Crystal	Symmetry	Theory	Result	lab value
cubic Ti$_3$Al$_2$O	P4$_1$32	first-order quasi-harmonic phonons in HSE06 (with r2SCAN's k-mesh correction)	Reuss bound on the bulk modulus at 300 K calculated with the HSE06 hybrid functional 155.8 GPa; mean linear thermal expansion coefficient from 300 to 1000 K calculated with HSE06 9.9 ×10⁻⁶ K⁻¹; average linear thermal expansion coefficient at 300 K (HSE06) 8.7 ×10⁻⁶ K⁻¹; mode-averaged Gruneisen parameter ⟨γ⟩ from HSE06 at T = 300 K 1.59; C$_p$(300 K) from HSE06 128.4 J/(mol K); rate of pressure rise with temperature at constant volume (HSE06, 300 K) 4.13 MPa/K	-
CaF2	Fm-3m	first-order quasi-harmonic phonons in HSE06 (with r2SCAN's k-mesh correction)	Reuss bound on the bulk modulus at 300 K calculated with the HSE06 hybrid functional 76.4 GPa; average linear thermal expansion coefficient at 300 K (HSE06) 20.7 ×10⁻⁶ K⁻¹; mode-averaged Gruneisen parameter ⟨γ⟩ from HSE06 at T = 300 K 1.87; C$_p$(300 K) from HSE06 68.4 J/(mol K); rate of pressure rise with temperature at constant volume (HSE06, 300 K) 4.97 MPa/K; V(300 K) from first-order QHA with HSE06 13.94 Å³/atom	bulk modulus 82.7 GPa (cubic, single crystal), linear thermal expansion coefficient 20 10⁻⁶/K (293 K), Grüneisen parameter 1.825 (fluorite, 298 K, pulse ultrasonic), heat capacity 66.6 J/(mol K) (Kodak Irtran 3), volume 13.58 Å³/atom (diffraction)
tetragonal CuZn$_2$AlTe$_4$	I-42m	first-order quasi-harmonic phonons in HSE06 (with r2SCAN's k-mesh correction)	Reuss bound on the bulk modulus at 300 K calculated with the HSE06 hybrid functional 48.0 GPa; average linear thermal expansion coefficient at 300 K (HSE06) 9.5 ×10⁻⁶ K⁻¹; mode-averaged Gruneisen parameter ⟨γ⟩ from HSE06 at T = 300 K 1.01; C$_p$(300 K) from HSE06 192.0 J/(mol K); rate of pressure rise with temperature at constant volume (HSE06, 300 K) 1.40 MPa/K; V(300 K) from first-order QHA with HSE06 28.61 Å³/atom	-